{"compound": "antiperovskite La3InN", "space_group": "Pm-3m", "method": "DFT (PBEsol)", "formation energy from the elements [eV atom⁻¹]": -0.93}
{"compound": "half-Heusler ScNiSb", "space_group": "No. 216", "system": "+1% equibiaxial strain in (111), other strain components zero", "method": "DFT (PBEsol)", "remark": "doubtful: the gap is so narrow that the bands may be inverted", "average electron effective mass [m_0]": 0.81}
{"compound": "SrCrO3", "space_group": "No. 123", "system": "double counting: following, kelvin: 600", "method": "PBEsol+DMFT at 600 K, paramagnetic", "calculated paramagnetic-phase band gap from dynamical mean-field theory [eV]": 0.0, "DMFT quasiparticle mass enhancement m*/mb": 3.4, "γ_DMFT per f.u. [mJ/(mol K²)]": 27.7, "maximum persistent local magnetic moment along one axis in the paramagnetic state (DMFT) [Bohr magnetons]": 1.7, "maximum DMFT instantaneous local moment √⟨m_z²⟩ [Bohr magnetons]": 2.28}
{"compound": "SrAu2Ga2", "space_group": "No. 129", "method": "DFT (r2SCAN)", "volume per atom [Å3/atom]": 21.4}
{"compound": "CsHg2F3", "space_group": "No. 187", "method": "r2SCAN+rVV10", "net magnetic moment μ [μ_B/atom]": 0.00}
{"compound": "W4Tc", "space_group": "I4/m", "method": "time-dependent LDA", "energy of the dominant peak in the electron energy-loss spectrum from time-dependent DFT [eV]": 25.5}
{"compound": "ordered W0.5Mo0.5SSe", "space_group": "No. 156", "system": "under biaxial strain of -3% in the (0001) plane", "method": "hybrid DFT (HSE06)", "calculated lowest direct band-gap energy E_dir [eV]": 2.345, "measured": "W0.5Mo0.5SSe (alloy, P63/mmc): optical gap 1.74 eV (nanostructure, UV-Vis absorbance)"}
{"compound": "mazorite (Ba3(PO4)2)", "method": "r2SCAN+rVV10", "volume per atom [Å3/atom]": 14.5, "measured": "volume 14.54 Å³/atom (diffraction)"}
{"compound": "Ag3Ni2F7", "space_group": "No. 38", "system": "start: HSE06", "method": "spin-polarised G0W0@HSE06", "onset of empty d states above EC in HSE06-based G0W0 [eV]": 2.79}
{"compound": "1 µm of AlGaAs2, doped to 1e15 cm⁻³", "method": "diode avalanche simulation with ionisation coefficients from HSE06-matched PBE bands and PBE phonons", "V_(BR) [V]": 38.8}
{"compound": "Fe4SiO5(PO4)F", "space_group": "I-4m2", "method": "r2SCAN+U", "density [g/cm3]": 3.98, "signed distance to the hull of all other phases (positive above) [meV atom⁻¹]": 33}
{"compound": "CaCu5", "space_group": "No. 191", "system": "cell parameters taken from SrCu5", "method": "DFT (PBEsol)", "N(E) within ~0.2 eV of EF [states/eV per atom]": 0.413}